Q: What does r²SCAN give for AuAsO₄ [I4̄] (remark: without LO-TO splitting)?
A: The highest phonon wavenumber at q = 0 (without LO–TO splitting) is 822 cm-1.

Task: estimate the r²SCAN result for AlGaNb₂O₈ [Cm] (remark: without LO-TO splitting).
Answer: highest phonon wavenumber at q = 0 (without LO–TO splitting) 928 cm-1

Task: estimate the rVV10 result for Cd₂MnI₆ [P3̄1m] (remark: without LO-TO splitting).
Answer: highest phonon wavenumber at q = 0 (without LO–TO splitting) 142 cm-1

Task: estimate the LDA result for a freestanding sheet of AlSe (+2% in-plane biaxial strain) (remark: without LO-TO splitting).
Answer: highest phonon wavenumber at q = 0 (without LO–TO splitting) 454 cm-1

Task: estimate the GGA-PBEsol result for Hf₂TiGe [Cmcm] (remark: without LO-TO splitting).
Answer: highest phonon wavenumber at q = 0 (without LO–TO splitting) 236 cm-1

Q: What does r²SCAN+D3(BJ) give for C₄H₆Se [C2/c] (remark: without LO-TO splitting)?
A: The highest phonon wavenumber at q = 0 (without LO–TO splitting) is 3142 cm-1.

Q: What does BEEF-vdW give for Cd₂GeO₄ [I4/mmm] (remark: without LO-TO splitting)?
A: The highest phonon wavenumber at q = 0 (without LO–TO splitting) is 670 cm-1.

Task: estimate the GGA-PBEsol result for PbCdSn2Te4 [P2/m] (remark: without LO-TO splitting).
Answer: highest phonon wavenumber at q = 0 (without LO–TO splitting) 118 cm-1

Q: What does r²SCAN give for LuAgSe₂ [P2₁2₁2₁] (remark: without LO-TO splitting)?
A: The highest phonon wavenumber at q = 0 (without LO–TO splitting) is 205 cm-1.

Task: estimate the r²SCAN+rVV10 result for rock-salt LuBi (remark: without LO-TO splitting).
Answer: highest phonon wavenumber at q = 0 (without LO–TO splitting) 118 cm-1

Q: What does r²SCAN give for VNi [P2₁/m] (uniaxial [010] strain of -1.6%) (remark: without LO-TO splitting)?
A: The highest phonon wavenumber at q = 0 (without LO–TO splitting) is 318 cm-1.

Q: What does PET-OMAD-S (machine-learned potential) give for GaAlPBi [Pmm2] (remark: without LO-TO splitting)?
A: The highest phonon wavenumber at q = 0 (without LO–TO splitting) is 385 cm-1.

Q: What does MACE-MPA-0 (machine-learned potential) give for ZrTa₂CrC₄ [R3m] (remark: without LO-TO splitting)?
A: The highest phonon wavenumber at q = 0 (without LO–TO splitting) is 677 cm-1.

Q: What does optB88-vdW give for HfCuIn [P63mc] (remark: without LO-TO splitting)?
A: The highest phonon wavenumber at q = 0 (without LO–TO splitting) is 219 cm-1.

Task: estimate the GFN1-xTB (tight binding) result for Ga₂AlAs₃ [I4̄m2] (+2.4% equibiaxial strain in (001)) (remark: without LO-TO splitting).
Answer: highest phonon wavenumber at q = 0 (without LO–TO splitting) 317 cm-1

Task: estimate the GGA-PBEsol result for Ca₂RuGaN [P4/mmm] (remark: without LO-TO splitting).
Answer: highest phonon wavenumber at q = 0 (without LO–TO splitting) 733 cm-1

Task: estimate the BEEF-vdW result for KLaTi₂O₆ [Imm2] (remark: without LO-TO splitting).
Answer: highest phonon wavenumber at q = 0 (without LO–TO splitting) 773 cm-1

Q: What does LDA give for Pb₄SSe₂Te [P4/mmm] (+0.5% equibiaxial strain in (001)) (remark: without LO-TO splitting)?
A: The highest phonon wavenumber at q = 0 (without LO–TO splitting) is 185 cm-1.

Experiment gives Cs2PtCl6 (Fm-3m) a highest zone-centre phonon of 338.9 cm⁻¹ (low-temperature Raman).
Q: What does GGA-PBEsol give for Cs₂PtCl₆ [Fm3̄m] (remark: without LO-TO splitting)?
A: The highest phonon wavenumber at q = 0 (without LO–TO splitting) is 334 cm-1.

Q: What does r²SCAN give for AgCuS [Cmcm] (-3% equibiaxial strain in (001)) (remark: without LO-TO splitting)?
A: The highest phonon wavenumber at q = 0 (without LO–TO splitting) is 329 cm-1.

Q: What does r²SCAN+rVV10 give for C10H10Br4MnN2 [C2/c] (remark: without LO-TO splitting)?
A: The highest phonon wavenumber at q = 0 (without LO–TO splitting) is 3251 cm-1.

Task: estimate the PET-MAD-S 1.6+D3(BJ) (machine-learned potential) result for CsSrTlCl6 [P312] (remark: without LO-TO splitting).
Answer: highest phonon wavenumber at q = 0 (without LO–TO splitting) 238 cm-1

Q: What does PET-OMat-S (machine-learned potential) give for Ti₃Pt₃SnSi₂ [Imm2] (remark: without LO-TO splitting)?
A: The highest phonon wavenumber at q = 0 (without LO–TO splitting) is 340 cm-1.

Q: What does r²SCAN give for Cu₂InAlS₄ [I4̄2m] (remark: without LO-TO splitting)?
A: The highest phonon wavenumber at q = 0 (without LO–TO splitting) is 451 cm-1.